DFT results

Q: What does r²SCAN+rVV10 give for AsIK3 (P-6m2, hexagonal) (nonmagnetic calculation)?
A: The volume is 41.2 Å³/atom.

Q: What does r²SCAN, for the best-conducting or the mean polarisation give for CsO9Os3 (P6/mmm, hexagonal) (wavelength: 633, thickness: 10)?
A: The energy of the lowest plasmon for the best-conducting or the mean polarisation is 2.28 eV.

Task: estimate the PBE+D3(BJ) result for a freestanding sheet of PtS2 (bilayer, 180° twist, S on top of S).
Answer: binding energy of the two layers 0.261 J/m²

Q: What does PBEsol give for Al2AsInP2 (I-4m2, tetragonal)?
A: The volume is 22.8 Å³/atom.

Task: estimate the r2SCAN result for Be2NiOs (Fm-3m, cubic).
Answer: net moment 0.00 μB/atom

Q: What does r²SCAN+rVV10 give for Pd2TeI2 (Cccm)?
A: The net moment is 0.00 μB/atom.

Task: estimate the PBEsol result for ZrSi2N3 (P-3m1).
Answer: volume 9.2 Å³/atom

Task: estimate the HSE06 result for LiSbSe2 (P-3m1, trigonal).
Answer: theoretical least direct gap 1.18 eV

Task: estimate the PBEsol result for Cl3CsZn (Pm-3m, cubic).
Answer: shear modulus (Hill average) 22.08 GPa, Young's modulus (Hill average) 56.28 GPa, elastic constant C11 65.72 GPa, elastic constant C12 29.43 GPa and elastic constant C44 25.18 GPa

Q: What does r2SCAN give for WVC2 (Pmm2)?
A: The bulk modulus is 338 GPa.

Q: What does PET-OMAD-S (machine-learned potential) give for AlNi (R-3m, rhombohedral)?
A: The volume is 12.2 Å³/atom.
In the lab, AlNi (Pm-3m) shows a volume of 11.96 Å³/atom (diffraction).

Q: What does PBE give for Ca2FeO6Ti (P2_1/c, monoclinic)?
A: The energy of formation is -2.55 eV/atom.